When conduction electrons in bütschliite K$_{2}$Ca(CO$_{3}$)$_{2}$ is calculated with HSE06 + spin-orbit coupling, the highest power factor over relaxation time (with a coefficient of at least 100 microvolt per K, 300 K) is 3.5 ×10¹⁰ W/(m K² s) and the highest power factor over relaxation time (with a coefficient of at least 100 microvolt per K, 600 K) is 12 ×10¹⁰ W/(m K² s).

We ran DFT-r2SCAN on NdRuSi$_{2}$ (No. 11) and found that its nearest neighbours (Ru–Si) is 2.36 Å and its nearest neighbours (Nd–Si) is 2.99 Å.

We ran mTASK on B4PAsSb2 (Pmm2) and found that its electron effective mass is 0.31 electron masses.

We ran DFT-r2SCAN on YAgAu2 (Fm-3m) and found that its shear modulus is 15.3 GPa, its Young's modulus is 43.8 GPa, its Poisson ratio is 0.43, its density is 12.1 g/cm³, its hydrostatic bulk modulus is 102 GPa and its universal anisotropy index is 4.9.

We ran DFT-HSE06 on the LuRu$_{3}$O$_{9}$ (0 0 1) surface (No. 11) (terminated by half a layer of Ru, with O beneath, from the bulk band edges) and found that its surface electron affinity is 6.3 eV.

When KCrO$_{2}$ (potassium chromite) (No. 194) is calculated with DFT-HSE06, the theoretical least direct gap is 4.98 eV.

We ran DFT-HSE06 on the $\mathrm{Na_{Pr}}$ defect in NaPrO$_{2}$ (No. 141) (remark: further charges may be stable; 4f levels left out) and found that its transition level above valence band (0/-2) is 1.01 eV and its transition level below conduction band (0/-2) is 3.73 eV.

When ordered CeCoSi$_{2.5}$Ge$_{0.5}$ (No. 38) is calculated with DFT-r2SCAN, the density is 6.267 g/cm³, the mean distance to the nearest neighbour is 2.395 Å, the lattice constant a is 5.829 Å, the lattice constant b is 5.823 Å, the lattice constant c is 9.541 Å and the mean distance from Ge to its nearest neighbour is 2.298 Å.

When Pt$_{4}$B (No. 68) is calculated with DFT-r2SCAN, the volume is 14 Å³ per atom.

When Nb$_{6}$MoCo (No. 139) is calculated with DFT-r2SCAN, the electrons per atom (filled shells, Nb 4d) is 4.2, the band centre from the Fermi level (filled shells, Nb 4d) is -2.02 eV, the electrons per atom (filled shells, Mo 4d) is 5.3, the band centre from the Fermi level (filled shells, Mo 4d) is -2.15 eV, the electrons per atom (filled shells, Co 3d) is 7.7 and the band centre from the Fermi level (filled shells, Co 3d) is -2.46 eV.

We ran DFT-r2SCAN on Y$_{24}$Al$_{7}$ReO$_{48}$ (No. 1) and found that its density is 5.16 g/cm³, its energy above competing phases is 58 meV/atom and its cohesive energy is 6.99 eV/atom.

When CaHfAu$_{4}$ (No. 123) is calculated with DFT-r2SCAN, the nearest neighbours (Au–Au) is 2.82 Å, the nearest neighbours (Hf–Au) is 2.89 Å and the nearest neighbours (Ca–Au) is 3.01 Å.

When In2GaN2As (P3m1) (+1.5% shear strain between [1-100] and [11-20]) is calculated with DFT-r2SCAN, the density of states within about 0.2 eV of the Fermi level is 0.079 states/eV per atom, the energy relative to the unstrained cell is 0.572 meV/atom and the shear stress is 0.750 GPa.

We ran DFT-HSE06 on substitutional C at the SiO$_{2}$/Si(001) interface, Si site, abrupt interface model (1.69×10¹⁴ cm⁻²) (remark: energies inside the oxide are probably several eV too high; an idealized interface; this method failed its lab check) and found that its energy relative to the main interface site (in place of Si, in the interior of Si) is 0.79 eV, its energy relative to the main interface site (in place of Si, in the second atomic layer of Si) is 0.00 eV and its energy relative to the main interface site (in place of Si, in the interior of SiO2) is 5.80 eV.

When Na2ZnGaF7 (Imma) is calculated with a hybrid's calculation of manganese's light (HSE06 ΔSCF on r²SCAN+U's structure, scaled to measurement), the energy of Mn²⁺'s emission is 2.155 eV.

We ran DFT-r2SCAN on Pd2CuGa8 (C2/m) and found that its permittivity at 633 nm (ε1) is -13 and its permittivity at 633 nm (ε2) is 33.

When Ba$_{4}$NpHf$_{3}$O$_{12}$ (No. 229) is calculated with r²SCAN+U, the nearest neighbours (Hf–O) is 2.05 Å, the nearest neighbours (Np–O) is 2.20 Å and the nearest neighbours (Ba–O) is 3.00 Å.

When ScNbCo$_{2}$Bi$_{2}$ (No. 31) is calculated with DFT-HSE06, the theoretical band gap is 1.0 eV.

We ran DFT-r2SCAN on FeAsSe (P21/c) and found that its rms displacement along one axis at 0 K (Fe) is 0.035 Å, its rms displacement along one axis at 0 K (As) is 0.036 Å and its rms displacement along one axis at 0 K (Se) is 0.034 Å.

When Cs$_{2}$HgPo (No. 225) is calculated with r²SCAN+rVV10, the mean Bader charge (Cs) is 0.72 e, the mean Bader charge (Hg) is -0.16 e and the mean Bader charge (Po) is -1.27 e.

We ran DFT-r2SCAN on ScMnRhPd (No. 216) and found that its magnetisation is 0.85 T and its spin polarisation at Fermi level is -31 %.

When In5Sn24Sb5 (F-43m) is calculated with DFT-HSE06, the theoretical least direct gap is 0.43 eV.

We ran r²SCAN+rVV10 with HSE06 band edges on the Rb$_{2}$PtS$_{2}$(011)/Cu$_{2}$CdSiTe$_{4}$(103) heterojunction and found that its valence offset (film less substrate) is 0.133 eV and its conduction offset (film less substrate) is 1.40 eV.

We ran HISS on the ordered W$_{0.5}$Mo$_{0.5}$GeSi (0 1 0) surface (No. 38) (thickness t = 9.2 Å) (remark: doubtful: it includes the strain energy of another functional's geometry) and found that its surface energy is 2.4 J/m².